Simulation summary

AlLa3Te6 (space group Cmc21) / r²SCAN+rVV10 / gap slope with pressure -65.0 meV/GPa / calculated gap slope with log volume 2.61 eV / calculated least direct gap slope with log volume 2.00 eV / hydrostatic bulk modulus 40.2 GPa
SnS0.75Te0.25 (space group Pnma), substitutionally disordered alloy / HSE06 / gaps to the conduction edge at other points (near k = (0, 0.49, 0.12)) 1.42 eV / gaps to the conduction edge at other points (near k = (0, 0.3, 0.24)) 1.46 eV / gaps to the conduction edge at other points (near k = (0, 0.36, 0.13)) 1.67 eV
CuEr2B4O10 (space group P21/c), at T = 600 K / r²SCAN / cubic forces at classical thermal displacements percent of harmonic 16 / four phonon percent of heat carrying phonons scattering 8 / tunnelling percent of conductivity 23
Mo2Sb3P2 (space group Pmm2) / r²SCAN+rVV10 / volume 21.1 Å³ per atom
Pt2Rh4Mg2B (space group I4/mmm) / r²SCAN / reflectance (450 nm) 59 % / reflectance (550 nm) 59 % / reflectance (633 nm) 64 % / reflectance (650 nm) 65 %
NiGe(212)/Ge(001) interface with Pt substituted for Ni, areal density 1.55 × 10¹⁴ cm⁻² / HSE06 (remark: an idealized interface; the same calculation in r2SCAN failed its lab check) / electron barrier 0.60 eV / hole barrier 0.14 eV
PbSrCl4 (space group R-3m), superlattice with 1/1 periodicity / r²SCAN / formation energy -2.10 eV per atom
Sn2CaS3 (space group P-3m1) / HSE06 / calculated band gap 0.89 eV
α-uranyl oxide (space group P-3m1), neutral He in an interstitial position (He_i), 36-atom supercell / r²SCAN / calculated widest gap near the Fermi level 2.029 eV / calculated gap between filled and empty levels 2.029 eV [lab value: UO3 (P-3m1): band gap 2.26 eV (film, UV-vis spectroscopy)]
ordered Mg0.25Zn0.75Se (space group P-43m), Mg vacancy (V_Mg) / HSE06 (remark: further charges may be stable) / transition level above valence band (+3/+2) 0.02 eV / transition level below conduction band (+3/+2) 2.62 eV / transition level above valence band (+2/0) 0.57 eV / transition level below conduction band (+2/0) 2.06 eV / transition level above valence band (0/-2) 0.98 eV / transition level below conduction band (0/-2) 1.66 eV
Ir2NiF9 (space group P321), at T = 300 K / r²SCAN+U / lattice thermal conductivity 4.0 W/(m K) / isotopically pure lattice thermal conductivity 4.0 W/(m K) / lattice thermal conductivity in 100 nm grains 3.1 W/(m K) / lattice thermal diffusivity 1.5 mm²/s / isochoric heat capacity 2.67 MJ/(m³ K) / heat capacity weighted anharmonic linewidth percent of frequency 4.3
Cu6GeMoS8 (space group F-43m) / r²SCAN / formation energy -0.45 eV per atom